Laboratory data

## Fe3S4 (hR7, R-3m, 21 atoms per cell, hexagonal axes)
Measured results
cell volume: 359.8 Å³

## NiSe (NiAs type, P63/mmc, 4 atoms per cell)
Measured results
cell volume: 62.06 Å³

## Li2B4O7 (I41cd, Z = 8, single crystal)
Measured results
cell volume: 923.2 Å³

## Fe (Im-3m, 2 atoms per cell, 8 K, diffraction)
Measured results
cell volume: 23.4 Å³

## CsCdBr3 (hexagonal, P63/mmc, 10 atoms per cell)
Measured results
cell volume: 343.7 Å³

## RhThGa (Fe2P type, P-62m, 9 atoms per cell)
Measured results
cell volume: 182.3 Å³

## Sr4PtO6 (R-3c, hexagonal axes, 66 atoms per cell, diffraction)
Measured results
cell volume: 977.7 Å³

## Sr3Co2O6 (K4CdCl6 type, R-3c, hexagonal axes, Z = 6)
Measured results
cell volume: 856 Å³

## Hf (P63/mmc, 2 atoms per cell, diffraction)
Measured results
cell volume: 44.69 Å³

## UPb3 (AuCu3 type, Pm-3m, 4 atoms per cell)
Measured results
cell volume: 109.4 Å³

## Nd4Ni3O8 (I4/mmm, 30 atoms per cell, diffraction)
Measured results
cell volume: 387.6 Å³

## CrF3 (R-3c, hexagonal axes, Z = 6, time-of-flight neutron powder diffraction)
Measured results
cell volume: 284.5 Å³

## CdLa (cubic, Pm-3m, Z = 1)
Measured results
cell volume: 59.68 Å³

## Cd2BiVO6 (Cmc21, 40 atoms per cell, single crystal, 293 K, single-crystal X-ray diffraction)
Measured results
cell volume: 561.2 Å³

## YB4Mo (Pbam, Z = 4, diffraction)
Measured results
cell volume: 252.2 Å³

## AgTe (Pnma, 32 atoms per cell, diffraction)
Measured results
cell volume: 823.7 Å³

## H6C6BrN (P21/m, 28 atoms per cell, 120 K, diffraction)
Measured results
cell volume: 320.1 Å³

## U3Fe2Ge7 (Cmmm, 24 atoms per cell, 293 K, diffraction)
Measured results
cell volume: 432.6 Å³

## C7H9BrClNO4 (P-1, 46 atoms per cell, 298 K, diffraction)
Measured results
cell volume: 522.8 Å³

## Li8PtO6 (Li8SnO6 type, R-3, hexagonal axes, 45 atoms per cell)
Measured results
cell volume: 381.2 Å³

## Bi2Sm2Ti3O12 (Aurivillius, I4/mmm, 38 atoms per cell)
Measured results
cell volume: 471.3 Å³

## Ce2BiO2 (I4/mmm, Z = 2, diffraction)
Measured results
cell volume: 223.5 Å³

## YRh2 (Fd-3m, 24 atoms per cell, diffraction)
Measured results
cell volume: 421.5 Å³

## LiInS2 (Pna21, 16 atoms per cell, diffraction)
Measured results
cell volume: 358.9 Å³